r²SCAN run on ScPtAuAl in F-43m, no. 216 finished: volume = 16.8 Å³/atom
r²SCAN+rVV10 run on Cs2NaBiBr6 in P21/c finished: volume = 36.2 Å³/atom
GGA-PBEsol run on ZnGa2Se4 in Fd-3m, no. 227, ε_[110] = -3%, uniaxial finished: volume = 21.4 Å³/atom
r²SCAN run on HgZn3S4 in Pmn21, no. 31 finished: volume = 21.0 Å³/atom
HSEsol run on ZnGa14GeN16 in P-4m2, no. 115 finished: volume = 11.2 Å³/atom
r²SCAN run on Ta2Rh2Au in P4/mbm, no. 127 finished: volume = 16.4 Å³/atom
r²SCAN+rVV10 run on Fr2Na3I5 in C2/m, no. 12 finished: volume = 43.3 Å³/atom
r²SCAN run on Al2PSb in P-4m2, no. 115 finished: volume = 24.7 Å³/atom
PET-MAD-S 1.6 (machine-learned potential) run on SrGe3Si in I4mm, no. 107 finished: volume = 21.7 Å³/atom
SevenNet-l3i5 (machine-learned potential) run on ZrNiCuSi2 in I-4m2, no. 119, ε_[100] = +1.2%, uniaxial finished: volume = 14.2 Å³/atom
r²SCAN run on Na3Mn2InS6 in P-1 finished: volume = 19.6 Å³/atom
PET-OMat-S+D3(BJ) (machine-learned potential) run on C3H20N4O10 in Fmm2, no. 42, under 4 GPa finished: volume = 7.1 Å³/atom; vs experimental value: C3H20N4O10 (Fmm2) at ambient pressure: volume 8.10 Å³/atom (diffraction)
TM run on LiYRhAs in F-43m, no. 216 finished: volume = 16.1 Å³/atom
HSE run on PtNiGeSi in Pmn21 finished: volume = 14.2 Å³/atom
r²SCAN run on NiSi5 in P-3m1 finished: volume = 17.2 Å³/atom
r²SCAN+rVV10 run on Ba2IrCuN in P4/mmm, no. 123 finished: volume = 24.3 Å³/atom
r²SCAN+U run on NiCr2O6 in P-1, no. 2 finished: volume = 11.7 Å³/atom
r²SCAN+SOC run on V4Mo in R-3m, no. 166, under 8 GPa finished: volume = 13.2 Å³/atom
r²SCAN run on CsCl-type MgAg finished: volume = 18.0 Å³/atom; vs experimental value: volume 16.85 Å³/atom (diffraction)
r²SCAN run on GeTe3 in P3m1, no. 156 finished: volume = 31.0 Å³/atom
r²SCAN+rVV10 run on Pt3Sn4Se4 in P1, no. 1 finished: volume = 22.4 Å³/atom
r²SCAN run on MgWPt2 in P4/mmm, no. 123 finished: volume = 15.4 Å³/atom
r²SCAN+rVV10 run on Rb2NpSnTe4 in P2/m, no. 10 finished: volume = 38.0 Å³/atom
r²SCAN+rVV10 run on half-Heusler LaPdBi finished: volume = 27.2 Å³/atom
GGA-PBEsol run on Lu6PdIn2 in P-62m finished: volume = 24.9 Å³/atom
r²SCAN run on CoNiAl5 in R3m, no. 160 finished: volume = 13.7 Å³/atom
HSE run on BaCa2GaO4F in I4/mcm finished: volume = 13.7 Å³/atom
r²SCAN+rVV10 run on LiNb2S4 in Pnnm finished: volume = 17.8 Å³/atom
r²SCAN run on WC-type VN finished: volume = 8.5 Å³/atom; vs experimental value: VN (Fm-3m): volume 8.79 Å³/atom (diffraction)
r²SCAN+rVV10 run on YZrFeGe2 in C2/m finished: volume = 18.0 Å³/atom
r²SCAN run on Co5Cu2 in Immm finished: volume = 11.0 Å³/atom
r²SCAN run on Ba6PtAg3 in P21/c finished: volume = 42.7 Å³/atom